| Compound | Space group | System | Theory | Remark | Result | observed |
|---|---|---|---|---|---|---|
| YAgSnS3 | P21/m | - | r²SCAN | - | conduction-band density-of-states effective mass 0.78 m_0; effective conduction band density of states (300 K) 1.7e+19 per cm³; ΔE to next CB 0.60 eV; effective mass of a hole (m*_h) 0.80 m_0; hole DOS effective mass 2.3 m_0; effective density of states in the valence band at 300 K 8.9e+19 per cm³ | - |
| MgTiIrGa | F-43m | - | r²SCAN | - | elastic stiffness C11 195 GPa; elastic stiffness C12 146 GPa; elastic stiffness C44 117 GPa | - |
| Zr3TiIn | Cmcm | - | r²SCAN | - | unscreened free-carrier plasma energy ħω_p 2.64 eV; lowest of the three principal unscreened plasma energies 1.90 eV; lowest plasmon energy 15.76 eV; plasmonic quality factor −ε_1/ε_2 at 633 nm 0.18; solar absorptance of an opaque sample 39 %; daylight transmission at 10 nm thickness 22 % | - |
| hexagonal close-packed rhenium | - | temp. 300 K | r²SCAN | - | median mean free path of heat-carrying phonons 70 nm; median velocity of the phonons responsible for heat conduction 2.1 km/s; median lifetime of heat-carrying phonons 33 ps | - |
| Ba3Ta4MoO15 | P4/mbm | - | r²SCAN+U | - | magnitude of m_s(Mo) with SOC 1.14 μ_B | - |
| Cu3Ag | C2/m | - | r²SCAN | - | σ_abs/V for a small spherical nanoparticle in water at λ = 400–700 nm 31 μm²/μm³; σ_abs/V for a small spherical nanoparticle in water at λ = 700–1350 nm 0.86 μm²/μm³ | - |
| Ia-3 lutetium oxide (100) grown on Pmc21 ScAlN2(010) [wurtzite (10-10)] | - | - | r²SCAN+rVV10 with HSE06 band edges | - | valence band offset E_v(Lu2O3) − E_v(ScAlN2) -1.17 eV; conduction band offset E_c(Lu2O3) − E_c(ScAlN2) 0.34 eV | - |
| Fe4Pt5Au | P4/mmm | - | r²SCAN | - | plasma frequency 6.53 eV; RMS Fermi velocity 6.09 ×10⁵ m/s; product of resistivity and mean free path 8.43 ×10⁻¹⁶ Ω m²; minimum plasma energy ħω_p 5.50 eV; largest principal value of ω_p 6.99 eV; ρλ product along the best axis 6.85 ×10⁻¹⁶ Ω m² | - |
| Cu2MoS4 | P-42m | interstitial H, in the growth that favours it most | r²SCAN+rVV10 with HSE06 band edges | - | ΔE_f(q = +1) with the Fermi energy at the VBM 0.51 eV; ΔE_f(q = 0) with the Fermi energy at the VBM 1.51 eV; ΔE_f(q = -1) with the Fermi energy at the VBM 3.55 eV | - |
| InAl2BiSb2 | P3m1 | - | r²SCAN+rVV10 | - | crystallographic density D_x 5.40 g/cc; energy above the lowest-energy combination of other phases 43 meV/atom; atomisation energy per atom 3.17 eV atom⁻¹ | - |
| AuIn3O6 | P-1 | temp. 300 K | r²SCAN | - | phonon thermal conductivity in the a direction inside one 100 nm grain 5.2 W/mK; single-grain lattice thermal conductivity κ_l (b axis, 100 nm grain) 5.2 W/mK; lattice thermal conductivity along the c axis within a single 100 nm grain 4.0 W/mK | - |
| V2WSi2 | - | film, in (100) orientation,, ~10 Å thick, indexed on the ordered crystal's axes | rev-vdW-DF2 | - | calculated E_g 0.0 eV | - |
| ZrIr2Ga | I4/mmm | - | PET-OMat-S (machine-learned potential) | without LO-TO splitting | highest-frequency Γ mode without LO–TO splitting 225 cm^-1 | - |
| SiO1.22N0.52–1L molybdenum disulfide interface | - | - | dielectric-dependent PBE0 | a learned potential made the glass; this method failed its lab check | calculated forbidden gap width of the dielectric 6.574 eV | - |
| Cs5AuP2 | P63/mmc | - | r²SCAN+rVV10 | - | occupation n_5p per Cs atom 5.9; centroid of the occupied Cs 5p PDOS (E_VBM = 0) -10.28 eV; occupation n_5d per Au atom 9.7; centroid of the occupied Au 5d PDOS (E_VBM = 0) -4.16 eV; occupation n_3p per P atom 4.6; centroid of the occupied P 3p PDOS (E_VBM = 0) -1.16 eV | - |
| ZnInAsTe | R3m | As vacancy defect | HSE | further charges may be stable | (+3/+1) defect level above the top of the valence band 0.14 eV; (+3/+1) defect level below the bottom of the conduction band 0.87 eV; (+1/-1) defect level above the top of the valence band 0.71 eV; (+1/-1) defect level below the bottom of the conduction band 0.30 eV | - |
| Ba3SrZn2W2O12 | R3m | CB electrons | HSE06 with spin–orbit coupling | - | maximum S²σ/τ at 300 K 17 ×10¹⁰ W/(m K² s); maximum S²σ/τ at 600 K 29 ×10¹⁰ W/(m K² s); maximum S²σ/τ at 900 K 32 ×10¹⁰ W/(m K² s) | - |
| NiCuSb2 | P-3m1 | - | PBEsol with spin–orbit coupling | - | electron-phonon interaction constant λ_el-ph 0.29; share of the total EPC constant due to the three lowest-frequency phonon branches 41 %; T_c 0.00 K; superconducting critical temperature T_c (anisotropic calculation) 0.00 K; electronic heat capacity coefficient renormalised by electron-phonon coupling 4.5 mJ/(K² mol of formula units); total DOS at the Fermi level (both spins) 0.37 per eV per atom | - |
| CdZn3O4 | Pmn21 | (010) surface, ending in CdZnO over O | r²SCAN | - | surface energy per unit area 1.0 J/m2 | - |
| GaN (gallium mononitride) | - | Ga vacancy defect complexed with a substitutional Al impurity at the Ga site | r²SCAN | - | pair binding energy ((Al_Ga-Vac_Ga)[+1] from Al_Ga[0] + Vac_Ga[+1], positive if bound) -0.01 eV; pair binding energy ((Al_Ga-Vac_Ga)[0] from Al_Ga[0] + Vac_Ga[0], positive if bound) 0.01 eV; pair binding energy ((Al_Ga-Vac_Ga)[-1] from Al_Ga[0] + Vac_Ga[-1], positive if bound) 0.06 eV; pair binding energy ((Al_Ga-Vac_Ga)[-2] from Al_Ga[0] + Vac_Ga[-2], positive if bound) 0.08 eV; pair binding energy ((Al_Ga-Vac_Ga)[-3] from Al_Ga[0] + Vac_Ga[-3], positive if bound) 0.07 eV | - |
| Sr2CaUS6 | P21/c | - | r²SCAN+rVV10 shifted to the HSE06 gap | - | n(0) 2.39; optical dielectric constant 5.70; index of refraction at 589 nm 2.62; Δn(λ → ∞) 0.028; 589 nm birefringence 0.040; E_onset (direct absorption, α = 1/μm) 2.68 eV | - |
| MnCN2 (manganese(II) carbodiimide) | R-3m | - | GW (G0W0 from r²SCAN) | - | calculated smallest valence-to-conduction band separation at the same k-point 4.01 eV; bandgap calculated with spin–orbit coupling (SOC) 3.68 eV; Z_VBM 0.74; quasiparticle renormalization factor Z at the CBM 0.75 | band gap = 3.4 eV (powder, 295 K, N K-edge X-ray emission and absorption) |
| CdHg3ZnSe5 | R3m | - | r²SCAN | without LO-TO splitting | highest-frequency Γ mode without LO–TO splitting 217 cm^-1 | - |
| Tb2Cu(SO4)2(OH)4 | P21/c | - | r²SCAN | without LO-TO splitting | highest-frequency Γ mode without LO–TO splitting 3761 cm^-1 | - |
| Na2BiAuCl6 | P1 | - | r²SCAN+rVV10 | - | centroid of the occupied Cl 3p PDOS (E_VBM = 0) -2.35 eV | - |
| LaFeIrO6 | P312 | - | r²SCAN+U | - | energy above the convex hull 10 meV/atom; crystallographic density D_x 6.66 g/cc; E_form (SOC) -1.941 eV atom⁻¹ | - |
| Ca2Pd3Bi2 | C2/m | - | r²SCAN | - | resistivity–mean free path product along the worst axis 38.6 ×10⁻¹⁶ Ω m² | - |
| Ti3PtAu2 | P4/mmm | - | HSE | - | D(E) averaged from about 0.2 eV below to about 0.2 eV above E_F 0.637 states/eV per atom; spin polarization near E_F 15.37 %; largest local spin magnetic moment μ_spin 1.254 μ_B | - |
| RbCuMnSe2 | I-4m2 | - | r²SCAN | - | mean net atomic charge of Rb from Bader analysis 0.81 e; mean net atomic charge of Cu from Bader analysis 0.31 e; mean net atomic charge of Mn from Bader analysis 1.04 e; mean net atomic charge of Se from Bader analysis -1.08 e | - |
| La2Mg4PdCu | Amm2 | - | r²SCAN | - | unscreened free-carrier plasma energy ħω_p 3.06 eV; lowest of the three principal unscreened plasma energies 2.45 eV; lowest plasmon energy 11.01 eV; plasmonic quality factor −ε_1/ε_2 at 633 nm 0.46; solar absorptance of an opaque sample 36 %; daylight transmission at 10 nm thickness 25 % | - |
| SrAu2ZnIn | I-4m2 | - | r²SCAN | - | σ_abs/V for a small spherical nanoparticle in water at λ = 400–700 nm 28 μm²/μm³; σ_abs/V for a small spherical nanoparticle in water at λ = 700–1350 nm 4.6 μm²/μm³ | - |
| Ba2Pt3AuSn4 | P-4m2 | - | r²SCAN | - | imaginary part of the dielectric constant due to interband transitions at 0.5 eV 47; imaginary part of the dielectric constant due to interband transitions at 0.75 eV 44; imaginary part of the dielectric constant due to interband transitions at 1 eV 32; imaginary part of the dielectric constant due to interband transitions at 1.25 eV 25; imaginary part of the dielectric constant due to interband transitions at 1.5 eV 24; imaginary part of the dielectric constant due to interband transitions at 2 eV 15 | - |